Formula, Symmetry, Case, Method, Remark, Result, experiment
Fe2NaO3, No. 3, -, r²SCAN+U, -, maximum magnetic moment on an individual atom 3.88 Bohr magnetons; saturation magnetization 0.00 T; energy by which FM order is favored over the best competing order -32 meV per magnetic atom, -
CrMn2NaO6, No. 193, -, r²SCAN+rVV10, -, volumetric mass density 3.92 g/cm^3; energy relative to competing phases 26 meV per atom; cohesive energy 5.06 eV/atom, -
"AlSb with 10^19.7 zinc dopant atoms per cubic centimetre, synthesized at 900 °C with the anion share set to 0.7", -, -, VASP (PBEsol with hybrid band edges), "in holes, at the solubility limit", log10 doping limit (cm⁻³) 20.00, -
OsLiO2F2, No. 30, -, DFT (r2SCAN), -, magnetic moment 0.00 μB/atom, -
3C-SiC, F-43m, +2.4% uniaxial strain along [110], GFN1-xTB (tight binding), -, average volume per atom 11.4 Å³ per atom, unstrained SiC (F-43m): volume = 10.35 Å³/atom (diffraction)
RbScCr4Te8, C2/m, -, DFT (r2SCAN), -, volumetric mass density 5.62 g/cm^3; energy relative to competing phases 23 meV per atom; cohesive energy 3.37 eV/atom, -
Sr2NCl, No. 166, -, HSE06@PBE, -, "computed direct gap Eg,dir 3.015 eV", -
FeLiO2, No. 122, -, DFT (r2SCAN), -, maximum magnetic moment on an individual atom 3.52 Bohr magnetons; saturation magnetization 0.00 T; energy by which FM order is favored over the best competing order -410.5 meV per magnetic atom, "FeLiO2 (tetragonal, I41/amd): ordered moment = 4.5 μB (for Fe, 77 K)"
PbSbO2Cl, Cmcm, -, DFT (r2SCAN), -, volumetric mass density 6.93 g/cm^3; energy relative to competing phases -55 meV per atom; cohesive energy 3.92 eV/atom, "density = 7.02 g/cm³ (nadorite, single crystal, measured specific gravity)"
BiPdLa, No. 186, -, DFT (r2SCAN), -, volumetric mass density 9.51 g/cm^3; energy relative to competing phases 55 meV per atom; cohesive energy 4.49 eV/atom; D(EF) 0.07 per eV per atom, -
B2 CuY, -, -, LAK, -, average volume per atom 22.0 Å³ per atom, -
NbHfC, No. 160, -, DFT-PBEsol, -, lowest ω_opt(Γ) (< 0 if imaginary) 159.4 cm-1, -
Li7N2F, Cm, -, DFT (r2SCAN), -, volumetric mass density 1.44 g/cm^3; cohesive energy 3.07 eV/atom, -
AgLaBaCl6, No. 174, -, DFT (r2SCAN), -, average volume per atom 26.1 Å³ per atom, -
SnMnLi2, No. 225, -, DFT (r2SCAN), -, computed band-gap energy 0.00 eV, -
CuAgCl2, No. 122, -, DFT-PBE, -, volumetric mass density 4.29 g/cm^3; energy relative to competing phases 24 meV per atom; cohesive energy 2.67 eV/atom, -